Simulation summary

orthorhombic Ge₂Sn₅Si in Cmm2, under biaxial strain of -1.5% in the (001) plane by SevenNet-0 (machine-learned potential) (remark: without LO-TO splitting) -> highest Γ-point phonon frequency 338 cm^-1
tetragonal Li₅La₅Si₄N₁₂ in P4̄b2, substitutional Cr impurity at the Li site, Wyckoff 2c, x = 0, y = 0.5, z = 0 by r2SCAN with HSE06 band edges -> (5+/4+) thermodynamic transition level above the valence band edge 0.03 eV, (5+/4+) thermodynamic transition level below the conduction band edge 3.51 eV, (4+/3+) thermodynamic transition level above the valence band edge 0.30 eV, (4+/3+) thermodynamic transition level below the conduction band edge 3.24 eV, (3+/2+) thermodynamic transition level above the valence band edge 1.23 eV, (3+/2+) thermodynamic transition level below the conduction band edge 2.31 eV
tetragonal Rh₅Pt₄(001) in I4/mmm, 5.8 Å thick film by HSE06 -> work function Φ 5.3 eV
a-Ti₀.₇Hf₀.₃O₂/Si insulator-semiconductor interface by r2SCAN with hybrid band edges (remark: a learned potential made the glass; this method failed its lab check) -> valence band offset ΔEv (positive if lower in Ti₀.₇Hf₀.₃O₂) 3.501 eV
tetragonal Cd₂SeS in I4̄2d by r2SCAN and r2SCAN+rVV10 (remark: signs depend on the cell's orientation) -> r41^el 2.51 pm/V, r63^el 2.52 pm/V
orthorhombic VPO₄ in Pnma by HSE06 -> highest V on-site moment magnitude within atom-centered spheres 1.52 μ_B; vs lab value: VPO4 (Cmcm): ordered moment = 0.8 μB (for V, 2 K, neutron powder diffraction)
monoclinic Ba₂ZnO₂Cl₂ in C2/m by HSEsol, of the electrons alone, at long wavelengths -> Δn 0.027, refractive index 1.807
cubic Rh₃Ga(111) in Pm3̄m, 13.1 Å thick film by AM05 (remark: doubtful: it includes the strain energy of another functional's geometry) -> surface energy γ 1.8 J/m^2
trigonal NaTlNpBr₆ in P3̄1c by r2SCAN+rVV10 -> saturation magnetisation μ_0M_s 0.11 T
BaNi2Al in P2/m by r2SCAN -> cell volume per atom 23 Å³ per atom
triclinic RuP₄, substitutional N impurity at the P site, Wyckoff 2i, x = 0.27, y = 0.43, z = 0.45, growth conditions giving the defect its lowest formation energy by r2SCAN with HSE06 band edges (remark: further charges may be stable) -> defect formation enthalpy with the Fermi energy at midgap 1.87 eV
orthorhombic ZrZn₁₆ in Cmcm by r2SCAN -> formation energy per atom -0.1 eV atom⁻¹